Computed values

GdRuIrGe$_2$ (No. 119) was studied in r2SCAN, where its volume equals 18 Å³ per atom.
Within MACE-MPA-0 (a learned potential that was trained on PBE), at its own relaxed structure and not DFT's, C40 chromium disilicide (No. 180) is found to have a volume of 12 Å³ per atom. When it is measured, the volume is 12.02 Å³/atom (diffraction).
Within r2SCAN, Ca$_2$Pt$_3$Zn (No. 166) is found to have a volume of 18 Å³ per atom.
CuAlTeS (No. 9) was studied in r2SCAN, where its volume equals 22 Å³ per atom.
Within r2SCAN, VCrCo$_2$ (No. 123) is found to have a volume of 12 Å³ per atom.
Within LDA, AgCu$_3$ (No. 12) is found to have a volume of 12 Å³ per atom.
LaReIn$_5$ (No. 123) was studied in MACE-MPA-0 (machine-learned potential), where its volume equals 25 Å³ per atom.
Within r2SCAN, Nb$_5$Ga$_2$Al (No. 140) is found to have a volume of 17 Å³ per atom.
Lu$_2$Co$_3$Ga$_9$ (No. 63) was studied in r2SCAN, where its volume equals 15 Å³ per atom.
platinum(II) sulfate (No. 15) was studied in r2SCAN, where its volume equals 14 Å³ per atom.
C12H8N2O4S3 (P21212) was studied in r²SCAN+rVV10, where its volume equals 11 Å³ per atom.
rock salt zinc(II) oxide was studied in r2SCAN, where its volume equals 10 Å³ per atom. As measured, ZnO (P63mc) has a volume of 11.90 Å³/atom (298 K, diffraction).